Simulation summary

Crystal  Symmetry  Case  Theory  Result  experimental value
Fe1 K1 S2  P21/c  -  r2SCAN  highest magnetic moment on any atom 3.32 μ_B; volume magnetization μ0M 0.00 T; lowest energy among non-FM spin configurations, referenced to FM -558 meV per magnetic atom  Fe1 K1 S2 (phase not stated): ordered moment = 2.37 μB (single crystal, for Fe, 77 K, neutron diffraction)
PdMoO4  P42/m  -  HSE06  calculated band gap Eg 2.87 eV  -
Hg2 O8 Te2 W1  P-1  -  r2SCAN  high-frequency dielectric constant ε∞ (r2SCAN) 3.76  -
Mo1 Ru11  Pmm2  -  PBE  volume 13.9 Å^3/atom  -
YZrF7  Cmcm  -  r2SCAN  formation energy per atom -4.18 eV per atom  -
t-LaNbO4  -  start: r²SCAN  G0W0 from r²SCAN  minimum direct G0W0 band gap (r2SCAN starting point) 6.34 eV; offset of the smallest direct gap above the band gap in G0W0 starting from r2SCAN 0.00 eV  LaNbO4 (C2/c): optical gap = 4.35 eV (from a fit that allows for excitons, at an unstated temperature, by diffuse reflectance, on a powder)
Br2 Cs2 Hg3 I6  Cm  -  HSE06  calculated band gap Eg 2.84 eV  -
K2NiO2  I4/mmm  -3.6% biaxial strain in the (001) plane  SevenNet-l3i5 (machine-learned potential)  ΔE vs. the undeformed cell 9.758 meV atom⁻¹; average in-plane stress (tensile positive) -2.111 GPa  -
Cu1 Ni1 Zn1  P4mm  -  r2SCAN  total magnetic moment per atom 0.00 Bohr magnetons per atom  -
B1 Cs2 K1 P2  R-3m  -  G0W0 from r²SCAN  offset of the lowest direct bandgap above the fundamental bandgap in one-shot GW before excitonic corrections 0.20 eV  -
Sb2 Se2 Te1  R-3m  sheet, 1-layer-thick film  PBE+D3(BJ)  cleavage energy Ecl 0.43 J/m2  -
layered LiRhO2  -  -  PBE  volume 9.9 Å^3/atom  -
Be1 Te1  F-43m  under uniaxial strain of -2% in the [111] direction  mBJ  calculated band gap Eg 2.44 eV  unstrained Be1 Te1 (zinc blende, F-43m): band gap = 2.8 eV (300 K, indirect, optical reflection)
Mn4B6O13  I-43m  double counting: following, kelvin: 600  PBEsol+DMFT at 600 K  minimum of the magnetic-ion character at the VBM and at the CBM (DMFT, 0 if gapless or if the gap is set by a wide band) 0.0 %; DMFT lasting moment m averaged over the Mn sites 4.8 μ_B  -
Hg2 Te3 Zn1  C2  -  PBEsol  lowest optical phonon frequency at Γ (imaginary shown as negative) 27.04 cm⁻¹  -
B4 Y1 Zr1  Pmmm  -  PET-OMAD-S (machine-learned potential)  bulk modulus 192 GPa  -